First-principles data

Zr2Ni2GaBi (I-42d), at 300 K
functional: r2SCAN
intragranular κ_lat along the a axis (grain size 100 nm): 5.4 W/(m·K)
intragranular κ_lat along the b axis (grain size 100 nm): 5.4 W/(m·K)
phonon thermal conductivity in the c direction inside one 100 nm grain: 4.3 W/(m·K)

K3NaCl4 (Cmmm)
functional: optB88-vdW
bulk elastic modulus: 23 GPa

Ag2SiS3 (Cmc21)
functional: r2SCAN+D3(BJ)-ATM
εs: 9.1

TlBiCu2Cl6 (R-3)
functional: r2SCAN+rVV10
E_form: -0.94 eV per atom

PdPtAl (P6_3/mmc)
functional: r2SCAN
interband imaginary permittivity ε″ at 0.5 eV: 17
interband imaginary permittivity ε″ at 0.75 eV: 33
interband imaginary permittivity ε″ at 1 eV: 25
interband imaginary permittivity ε″ at 1.25 eV: 25
interband imaginary permittivity ε″ at 1.5 eV: 28
interband imaginary permittivity ε″ at 2 eV: 20

Ti2VO2(PO4)2 (P2_1/c)
functional: r2SCAN+U
electron effective mass along the b axis: 5.2 m_e
electron effective mass along [101]: 6.2 m_e
electron effective mass along [10−1]: 29 m_e

Mg6In5 (Cmmm)
functional: r2SCAN
interband imaginary permittivity ε″ at 0.5 eV: 90
interband imaginary permittivity ε″ at 0.75 eV: 62
interband imaginary permittivity ε″ at 1 eV: 42
interband imaginary permittivity ε″ at 1.25 eV: 49
interband imaginary permittivity ε″ at 1.5 eV: 39
interband imaginary permittivity ε″ at 2 eV: 26

SrCaO2 (I4_1/amd), at 300 K
functional: r2SCAN
wavenumber below which modes carry 50% of the heat in a polycrystal with 100 nm grains: 94 cm⁻¹
wavenumber below which modes carry 90% of the heat in a polycrystal with 100 nm grains: 256 cm⁻¹

chalcopyrite MgSiAs2 (I-42d), O on As's site
functional: r2SCAN with HSE06 band edges
number of unpaired electrons (q = +1): 0.00
number of unpaired electrons (q = 0): 1
number of unpaired electrons (q = -1): 0.00

Hg2SiSeS3 (P1)
functional: HSE06
computed direct band gap: 2.184 eV

AlN/Al0.0625Ga0.9375N interface (substrate: Al0.0625Ga0.9375N(0001))
functional: HSE06+SOC
remark: this method failed a lab check: barrier for holes
VBM of AlN relative to Al0.0625Ga0.9375N: -0.467 eV

Ti2V2Ru (R-3m)
functional: LDA
remark: doubtful: it includes the strain energy of another functional's geometry
E_form: -0.19 eV per atom

GaSF (R3m)
functional: HSE06+D3
lowest optical phonon frequency at Γ (imaginary shown as negative): 106.4 cm⁻¹

NaClF2 (R-3m)
functional: r2SCAN
hole effective mass in the ab plane: 3.0 m_e
c-axis hole mass mh,c: 8.1 m_e

HfRhIrPt (Pmmm)
functional: r2SCAN
E_form: -0.95 eV per atom

BaMgPF (P4/nmm), holes
functional: r2SCAN+SOC
Seebeck coefficient (1e+18 cm⁻³ doping, 600 K): 736 μV/K
Seebeck coefficient (1e+19 cm⁻³ doping, 600 K): 538 μV/K
Seebeck coefficient (1e+20 cm⁻³ doping, 600 K): 341 μV/K
Seebeck coefficient (1e+21 cm⁻³ doping, 600 K): 160 μV/K

Ba4LuPt3O12 (C2/m)
functional: HSE06
computed Eg (one spin channel): 3.87 eV

glassy indium-arsenic-selenium (5 at.% In, 25 at.% As and 70 at.% Se)
functional: r2SCAN with HSE06's shift
remark: a learned potential made the glass
refractive index n at λ = 1550 nm: 2.850

CaRuRhB2 (I-4m2)
functional: r2SCAN
ε1 at 633 nm: 9.7
imaginary part of the dielectric constant at a wavelength of 633 nm: 12

YGa2 (P6/mmm)
functional: r2SCAN
reflectivity at 450 nm: 43 %
reflectivity at 550 nm: 47 %
reflectivity at 633 nm: 48 %
reflectivity at 650 nm: 50 %

Rb3FeS3 (Cmce)
functional: r2SCAN+rVV10
remark: has imaginary modes; without LO-TO splitting
highest-frequency Γ mode without LO–TO splitting: 373 cm⁻¹

ZnTe (F-43m), +4.5% shear strain between [001] and [110]
functional: PBEsol
lowest optical phonon frequency at Γ (imaginary shown as negative): 177.0 cm⁻¹

P63/mmc Ti3SiC2(0001) on Fm-3m Cu(110), fit 4
functional: r2SCAN+rVV10
work per unit area to separate the interface into two free surfaces: 4.01 J/m^2
shortest interatomic distance across the interface: 2.48 Å
work function difference (Ti3SiC2 minus Cu): 0.310 eV

BaSiF6 (Fm-3m)
functional: PBEsol
average electron effective mass: 0.61 m_e

VCr2Ge (Ama2)
functional: r2SCAN
spontaneous magnetization: 0.073 T
electron spin polarisation at εF: -11 %

YPo (P6_3/mmc)
functional: r2SCAN
V/N: 32.0 Å^3/atom
measured: YPo (Fm-3m): volume 30.53 Å³/atom (diffraction)

MgGaAlO4 (P4_122), at 600 K
functional: r2SCAN
a-axis phonon thermal conductivity κph: 16 W/(m·K)
lattice thermal conductivity κl in the b direction: 16 W/(m·K)
κL,c: 17 W/(m·K)

MgAg2Zn4 (Cm)
functional: r2SCAN
mean atoms-in-molecules (AIM) charge on Mg: 1.56 e
mean atoms-in-molecules (AIM) charge on Ag: -0.71 e
mean atoms-in-molecules (AIM) charge on Zn: -0.03 e

CeFeSi2 (P-1)
functional: r2SCAN
C45: -0.6 GPa
C46: -0.4 GPa
C56: -0.6 GPa

WPd6Ga (P4/mmm)
functional: r2SCAN
interband imaginary permittivity ε″ at 3 eV: 18
interband imaginary permittivity ε″ at 5 eV: 6.8

Ca6ZnIn3 (P21/m)
functional: r2SCAN
Ca-3d N(EF) per eV per Ca atom: 0.30
Zn-3d N(EF) per eV per Zn atom: 0.005
In-5s N(EF) per eV per In atom: 0.033
In-5p N(EF) per eV per In atom: 0.21

AgAu5Zn (P4/mmm)
functional: r2SCAN
EFG tensor eigenvalue Vzz for Ag: 0.00 ×10²¹ V/m²
EFG tensor eigenvalue Vzz for Zn: -1.18 ×10²¹ V/m²
asymmetry parameter of the electric field gradient at Zn: 0.00
unsigned quadrupole coupling constant (QCC) of Zn: 3.48 MHz
highest zero-field quadrupole resonance frequency of the Zn nuclei: 1.04 MHz